## ZnGa2SiO6 in Imma
r2SCAN meta-GGA results
density ρ: 5.45 g cm⁻³
formation energy with respect to competing phases: 53 meV atom⁻¹
cohesive energy: 5.15 eV per atom

## BaPtSi in #198
r2SCAN meta-GGA results
density ρ: 8.045 g cm⁻³
mean nearest-neighbor separation: 2.633 Å
a-axis length: 6.677 Å
mean distance between the silicon site and the 3 closest atoms: 2.393 Å
observed: a = 6.624 Å (single crystal, 293 K, single-crystal X-ray diffraction)

## AuBr3Tl in #36
HSE06+D3 results
density ρ: 6.73 g cm⁻³
formation energy with respect to competing phases: 36 meV atom⁻¹

## Mn4Fe3Ni in Fmm2
DFT (PBEsol) results
density ρ: 9.171 g cm⁻³
mean nearest-neighbor separation: 2.389 Å
a-axis length: 4.884 Å
unit-cell edge length b: 7.770 Å
unit cell dimension c: 8.512 Å
mean bond length at the Fe site for 12-fold coordination: 2.421 Å

## NTaZr in #129
r2SCAN meta-GGA results
density ρ: 10.95 g cm⁻³
formation energy with respect to competing phases: 33 meV atom⁻¹
cohesive energy: 7.42 eV per atom
density of states at the Fermi level: 0.47 per eV per atom

## amorphous Ge18Si17Te65
a learned potential results
density ρ: 4.727 g cm⁻³
atomic number density ρ_0: 28.246 atoms/nm³
average CN: 2.732

## cobalt monoarsenide in #194
r2SCAN+rVV10 results
density ρ: 8.33 g cm⁻³
formation energy with respect to competing phases: 37 meV atom⁻¹
cohesive energy: 4.21 eV per atom
density of states at the Fermi level: 0.49 per eV per atom
observed: CoAs (Pnma): density = 8.22 g/cm³ (300 K)

## Cu3Po4Ta in #215
r2SCAN meta-GGA results
density ρ: 8.85 g cm⁻³
formation energy with respect to competing phases: -18 meV atom⁻¹
cohesive energy: 3.61 eV per atom